LaGeSe3 (space group P21/c, #14); r²SCAN+rVV10; energy above the ground-state hull 2 meV atom⁻¹; crystal binding energy relative to isolated atoms 4.62 eV/atom; theoretical density 5.61 g/cm3
BaGaBO3F2 (space group P63/m, #176), K-for-Ba substitution; r²SCAN with HSE06 band edges (remark: further charges may be stable); zero-phonon energy for electron capture at a centre of charge 0 5.67 eV; reorganization energy for electron capture by the q = 0 defect 1.51 eV; mean phonon energy ħω for electron capture at q = 0 80 meV; Huang–Rhys factor (lower bound) for electron capture in the 0 charge state 18.9; classical CC-diagram barrier to nonradiative electron trapping by a defect of charge 0 2.86 eV; vertical emission energy for radiative electron capture by the 0 state 4.16 eV
Ca2Cu2Si (space group C2/c); DFT-r2SCAN; Ca-site V_zz 1.89 ×10²¹ V/m²; asymmetry parameter η of the Ca EFG tensor 0.77; absolute value of eQV_zz/h at the calcium nucleus 1.86 MHz; highest zero-field quadrupole resonance frequency of the Ca nuclei 0.374 MHz; Cu-site V_zz 8.80 ×10²¹ V/m²; asymmetry parameter η of the Cu EFG tensor 0.05
CrCo3 intermetallic (space group Pmmn, #59); DFT-r2SCAN; maximum ρλ over the transport axes 12.4 ×10⁻¹⁶ Ω m²; transport spin polarization P_t 19 %
AcRbSiS4 (space group P21/m, #11); r²SCAN+rVV10; CBM effective mass 1.20 mₑ
ZrIn2Ga intermetallic (space group I4/mmm, #139); DFT-PBEsol; elastic tensor component C13 46.70 GPa; elastic tensor component C33 172.3 GPa; elastic tensor component C44 65.95 GPa; ν_H 0.228; longitudinal wave velocity of the polycrystalline aggregate 4.730 km s⁻¹; v_t (polycrystal) 2.807 km s⁻¹
FeSc2S4 (space group Fd-3m); DFT-HSE06; computed lowest direct bandgap 2.26 eV
lanthanum yttrium aluminum oxide LaY2AlO (space group P4/mmm, #123); DFT-r2SCAN; imaginary part of the dielectric constant due to interband transitions at 0.5 eV 3.3; imaginary part of the dielectric constant due to interband transitions at 0.75 eV 16; imaginary part of the dielectric constant due to interband transitions at 1 eV 22; imaginary part of the dielectric constant due to interband transitions at 1.25 eV 21; imaginary part of the dielectric constant due to interband transitions at 1.5 eV 28; imaginary part of the dielectric constant due to interband transitions at 2 eV 19
barium triselenide (space group P-421m, #113), F-for-Se substitution, 4e Wyckoff site, (x, y, z) = (0.19, 0.69, 0.48); DD-RSH-CAM; E(1+/0) - E_VBM 0.69 eV; E_CBM - E(1+/0) 1.46 eV; E(0/1-) - E_VBM 0.88 eV; E_CBM - E(0/1-) 1.27 eV
melt-quenched amorphous Si35.9Ca4.9O24.3N34.9; r²SCAN+rVV10 (remark: a learned potential made the glass); density (d) 2.829 g/cm3; Young's modulus E 152.453 GPa; mean number of nearest neighbours around a cation 4.212; mean nearest-neighbour bond distance 1.828 Å; per-atom formation energy -1.822 eV/atom
Ti3GeC2 MAX phase; PBE+D3; bulk modulus B_0 191 GPa; vs lab value: bulk modulus = 186 GPa (300 K, ultrasonic pulse echo)
CdAg2SiSe3S (space group Cm, #8), F-for-S substitution, at the chemical potential limit most favorable to the defect; r²SCAN+rVV10 with HSE06 band edges (remark: further charges may be stable); charge-state +1 formation energy (E_F at the VB maximum) 0.54 eV; charge-state 0 formation energy (E_F at the VB maximum) 1.52 eV; charge-state -1 formation energy (E_F at the VB maximum) 2.38 eV
yttrium ruthenium germanide YRu4Ge6 (space group I-42m, #121); DFT-r2SCAN; E_f -0.4 eV/atom
W2NCl8 (space group P-1, #2); r²SCAN+U+rVV10; net spin moment 0.1 μ_B/atom
cesium indium plutonium bromide Cs4In3PuBr12 (space group Im-3m, #229); r²SCAN+rVV10; magnetization 0.078 T; DOS spin polarization at E_F 35 %
GaCuTeS (space group Cc, #9); r²SCANh; high-frequency dielectric constant ε_∞ 8.43; lowest optical phonon frequency at Γ 70 cm-1; ω_max(Γ) with LO–TO splitting 358 cm-1
strontium lanthanum telluride SrLa2Te4 (space group I-42d, #122); DFT-r2SCAN; Kurtz–Perry effective second-harmonic generation coefficient d_KP 10.9 pm/V; maximum SHG coefficient d for parallel pump and harmonic polarizations 14.9 pm/V; Miller's delta 0.019 pm/V
C14H16AuS6 (space group P-1); r²SCAN+rVV10; fraction of daylight transmitted by a 10-nm-thick film 95 %; hyperbolic spectral bandwidth Δ(ħω) 0.33 eV; mean imaginary dielectric constant ε₂ due to interband transitions at wavelengths of 800 to 2500 nm 2.3
Sc2GeSe (space group I41/amd, #141), temperature: 300, mass of: Se, mass: 32.0; Boltzmann equation in r²SCAN, with Se's mass set to 32 (remark: without scattering by electrons; metallic, and in good metals electrons carry most of the heat; the lattice part leaves out scattering by electrons, so may be too high); Tr(κ_ph)/3 at room temperature from the phonon Boltzmann equation at the r2SCAN level, with one atomic species assigned a different mass 21.89 W/m-K; maximum directional κ_L at room temperature from the r2SCAN phonon Boltzmann transport equation with one element's mass modified 24.99 W/m-K; r2SCAN BTE phonon thermal conductivity κ_ph in the direction of poorest heat conduction at room temperature, with one element assigned a different mass 15.69 W/m-K; κ_lat anisotropy ratio (max/min) at room temperature from the r2SCAN phonon BTE with mass substitution on a single element 1.59; direction-averaged κ_L at room temperature without isotope scattering (r2SCAN phonon BTE, modified atomic mass for one element) 23.28 W/m-K; κ_ph,a (300 K, r2SCAN BTE, modified mass for one atomic species) 24.99 W/m-K
TiCs2F4Cl2 (space group C2/m, #12), (010) face, 10.3 Å thick; DFT-HSE06; computed energy band gap 4.8 eV
La2ZnRuO6 (space group R-3); DFT-r2SCAN; Curie temperature T_C 31 K; T_MF 40 K; θ_CW 40 K; spin-wave bandwidth 14 meV; quadratic spin-wave dispersion coefficient 51 meV Å²; micromagnetic exchange stiffness 0.33 pJ/m
Hf2ZnIn intermetallic (space group P4/mmm, #123); DFT-r2SCAN; maximum ρλ over the transport axes 20.4 ×10⁻¹⁶ Ω m²
strontium cadmium bismuth fluoride SrCdBiF (space group P4/nmm, #129); r²SCAN+rVV10; computed energy band gap 0.9 eV
lanthanum gallium bromide LaGaBr4 (space group C2/m, #12); r²SCAN+rVV10 shifted to the HSE06 gap; direct optical absorption onset E_onset at 1 μm⁻¹ 3.54 eV; computed E_onset − E_g 0.35 eV; direct optical absorption onset E_onset at 10 μm⁻¹ 4.23 eV; direct optical absorption coefficient α at λ = 589 nm 0.00 per μm; ideal solar cell efficiency for a 0.5 μm thick absorber with direct absorption only 1.2 %
Sc2CoPt3Ag2 intermetallic (space group Fmmm, #69); r²SCAN+rVV10 (remark: doubtful: the cell and its end members may not have kept one structure); ΔE_mix vs. P4/mmm ScPt2Ag and P4/mmm ScCo2Ag 18.18 meV atom⁻¹
BaB2C2 (space group I4/mcm, #140); DFT-r2SCAN; net spin moment 0.0 μ_B/atom
Ca2GeAs2 (space group P21/c, #14); DFT-r2SCAN; C44 29.3 GPa; C55 26.6 GPa; C66 29.2 GPa; C15 4.7 GPa; C25 -11.1 GPa; C35 8.8 GPa
LiZr2N3 (space group Cmcm); phonons at Γ and the response to a field (r²SCAN); low-frequency dielectric constant used as input to AMSET 24.0; effective PO phonon energy ħω_PO 79 meV
orthorhombic ZnGeN2 (space group Pna21); DFT-r2SCAN; upper-bound estimate of the polarization reversal barrier E_b 303 meV atom⁻¹; upper limit of the intrinsic coercive field 53.6 MV/cm; energy difference ΔE (non-polar reference minus polar structure) 303 meV atom⁻¹
Al6C3N2 (space group R-3m), F substituting for C (6-fold site), 1 in 12; DFT-PBEsol; energy of substitution -0.6 eV
Nb5Sn intermetallic (space group Cmmm, #65); DFT-PBEsol; frequency of the lowest Γ-point optical mode (negative values denote imaginary frequencies) 89.27 cm-1; EPC constant λ 0.658; conduction-electron mean free path at room temperature 3.083 nm
sodium copper cadmium fluoride Na2CuCdF6 (space group P21/c, #14); r²SCAN+U; average atomic basin volume of sodium from Bader analysis 8.2 Å3; average atomic basin volume of copper from Bader analysis 9.0 Å3; average atomic basin volume of cadmium from Bader analysis 14.2 Å3; average atomic basin volume of fluorine from Bader analysis 14.6 Å3